Computed values

Calculations on wurtz-stannite CdLi2GeO4 with r²SCAN yield an energy above the convex hull of 0.0 meV/atom, a cohesive energy E_c of 4.37 eV per atom and a theoretical density of 4.70 g/cm³.

With r²SCAN with HSE06 band edges, we obtain for the Rh_i defect in cubic Rh2ZnSe4 (Fd-3m) (in the growth that favours it most) (remark: further charges may be stable) a defect formation energy of the +1 charge state for E_F at the valence band edge of 1.48 eV and a defect formation energy of the 0 charge state for E_F at the valence band edge of 2.36 eV.

With r²SCAN+rVV10, we obtain for Rb5KAt6 (C2/m) a ⟨q_Bader⟩(Rb) of 0.81 e, a ⟨q_Bader⟩(K) of 0.82 e and a ⟨q_Bader⟩(At) of -0.81 e.

Calculations on hexagonal Zn3Au2PtHf3 (P-62m) with r²SCAN yield an ω_p of 3.42 eV, an RMS Fermi velocity of 3.74 ×10⁵ m/s, a ρ·λ of 17.0 ×10⁻¹⁶ Ω m², an ω_p,min of 1.79 eV, a largest principal plasma frequency of 5.35 eV and a figure of merit ρλ along the optimal transport axis of 7.23 ×10⁻¹⁶ Ω m².

In experiments on Cr4Zr2Si5 (Ibam), the volume is 13.99 Å³/atom (diffraction). With r²SCAN, we obtain for orthorhombic Cr4Zr2Si5 (Ibam) an atomic volume of 14.1 A^3/atom.

With r²SCAN, we obtain for tetragonal CuZr2 a ⟨q_Bader⟩(Cu) of -1.25 e.

With r²SCAN, we obtain for Yb3Zn11 (Immm) a bulk elastic modulus of 73 GPa.

With r²SCAN, we obtain for YCuZnGa2 (I-4m2) a ⟨q_Bader⟩(Y) of 1.69 e, a ⟨q_Bader⟩(Cu) of -0.42 e, a ⟨q_Bader⟩(Zn) of -0.17 e and a ⟨q_Bader⟩(Ga) of -0.55 e.

With r²SCAN, we obtain for YSbO2S (P21/m) a number of 4d electrons per yttrium atom in filled states of 1.4, a centre of gravity of the occupied Y 4d states with respect to the top of the valence band of -3.79 eV, a number of 5s electrons per antimony atom in filled states of 1.6, a centre of gravity of the occupied Sb 5s states with respect to the top of the valence band of -7.13 eV, a number of 5p electrons per antimony atom in filled states of 1.6 and a centre of gravity of the occupied Sb 5p states with respect to the top of the valence band of -4.57 eV.

Calculations on tetragonal GaCuPdNi (I-4m2) with r²SCAN yield a Ni-3d N(E_F) per eV per Ni atom of 0.36, a Pd-4d N(E_F) per eV per Pd atom of 0.14, a Cu-3d N(E_F) per eV per Cu atom of 0.11, a Ga-4s N(E_F) per eV per Ga atom of 0.051 and a Ga-4p N(E_F) per eV per Ga atom of 0.26.

With r²SCAN+SOC, we obtain for electrons in LaHO (P4/nmm) a maximum power factor per unit relaxation time (PF/τ) at 300 K of 4.4 ×10¹⁰ W/(m K² s).

With r²SCAN, we obtain for rhombohedral Ir3Mg13 (R-3c) an imaginary dielectric function ε_2 (interband only) at 0.5 eV of 101, an imaginary dielectric function ε_2 (interband only) at 0.75 eV of 52, an imaginary dielectric function ε_2 (interband only) at 1 eV of 29, an imaginary dielectric function ε_2 (interband only) at 1.25 eV of 19, an imaginary dielectric function ε_2 (interband only) at 1.5 eV of 13 and an imaginary dielectric function ε_2 (interband only) at 2 eV of 15.

With r²SCAN, we obtain for the Sc_i^0 defect in tetragonal Sc2YMgO (P4/mmm) (30-atom cell) a near-Fermi-level density of states (DOS, window half-width ≈ 0.4 eV) of 0.757 states/eV per atom.

With r²SCAN+rVV10, we obtain for monoclinic C10H21Br2N3 (P21) an elastic tensor component C44 of 4.4 GPa, an elastic tensor component C55 of 3.4 GPa, an elastic tensor component C66 of 6.4 GPa, an elastic tensor component C15 of 2.0 GPa, an elastic tensor component C25 of -0.3 GPa and an elastic tensor component C35 of 1.1 GPa.

With r²SCAN, we obtain for orthorhombic KTa3O12Te2 (Pbcm) an electron band mass of 1.60 m₀.

Calculations on monoclinic BiYO3 (C2/c) (at 300 K) with r²SCAN yield an a-axis κ_ph within one 100 nm crystallite of 2.1 W/(m·K), a b-axis κ_ph within one 100 nm crystallite of 1.7 W/(m·K) and a lattice thermal conductivity κ_L of an individual 100 nm crystallite along the c axis of 1.8 W/(m·K).

Calculations on monoclinic SnAg2SrSe2S2 (C2) with r²SCAN+rVV10 yield a number of 4d electrons per silver atom in filled states of 9.8, a centre of gravity of the occupied Ag 4d states with respect to the top of the valence band of -4.46 eV, a number of 5s electrons per tin atom in filled states of 1.2, a centre of gravity of the occupied Sn 5s states with respect to the top of the valence band of -9.70 eV, a number of 5p electrons per tin atom in filled states of 2.0 and a number of 4p electrons per selenium atom in filled states of 4.8.

With r²SCAN+rVV10, we obtain for triclinic C26H38CuN4O8 (P1) a total magnetic moment per atom of 0.01 μB per atom.

With r²SCAN+rVV10, we obtain for Ag2U3S8 (C2/m) a μ_0M of 0.073 T.

Calculations on Ba2LaRuO6 (R-3) (+2% uniaxial strain along [0001]) with HSE06 (remark: not the ground state) yield a softest optical mode frequency at q = 0 (negative if unstable) of -37.09 cm^-1.

With r²SCAN+SOC, we obtain for holes in tetragonal ordered Mg0.9375Zn0.0625O (P4/mmm) a maximum power factor per unit relaxation time (PF/τ) at 300 K of 6.1 ×10¹⁰ W/(m K² s) and a maximum power factor per unit relaxation time (PF/τ) at 600 K of 12 ×10¹⁰ W/(m K² s).

With r²SCAN, we obtain for monoclinic PtRh3Ni2 (C2/m) an on-site magnetic moment m_Pt of 0.36 Bohr magnetons.

Calculations on tetragonal PbSr3Se4 (P4/nmm) with r²SCAN+rVV10 yield a total magnetic moment per atom of 0.00 μB per atom.

Calculations on triclinic VNpLiO6 (P-1) with r²SCAN yield an electron effective mass at 4° from the b axis of 3.0 m₀, an effective electron mass at 11° to the [101] direction of 8.1 m₀ and an electron effective mass at 25° from the normal to the bc plane of 20 m₀.